First-principles data

bct tin (space group No. 139)
functional: DFT-PBE
bulk resistivity × MFP, directional mean: 6.442 10⁻¹⁶ Ω m²
resistivity–mean free path product in the basal plane: 6.260 10⁻¹⁶ Ω m²
c-axis resistivity–mean free path product: 6.840 10⁻¹⁶ Ω m²
Poisson's ratio (Voigt–Reuss–Hill average): 0.426
polycrystalline longitudinal elastic wave velocity vl: 2.808 km/s
transverse wave speed cT in a polycrystalline solid: 1.008 km/s
experimental value: Sn (I41/amd): transverse speed of sound 1.67 km/s (polycrystal, 295 K); Sn (beta (white tin), I41/amd): Poisson's ratio 0.33; Sn (phase not stated): longitudinal speed of sound 3.32 km/s (plate (bulk) velocity)

HfTiB2 (space group P4/mmm)
functional: DFT-PBEsol
bulk resistivity × MFP, directional mean: 6.615 10⁻¹⁶ Ω m²
resistivity–mean free path product in the basal plane: 6.641 10⁻¹⁶ Ω m²
c-axis resistivity–mean free path product: 6.562 10⁻¹⁶ Ω m²
Poisson's ratio (Voigt–Reuss–Hill average): 0.284
polycrystalline longitudinal elastic wave velocity vl: 6.032 km/s
transverse wave speed cT in a polycrystalline solid: 3.312 km/s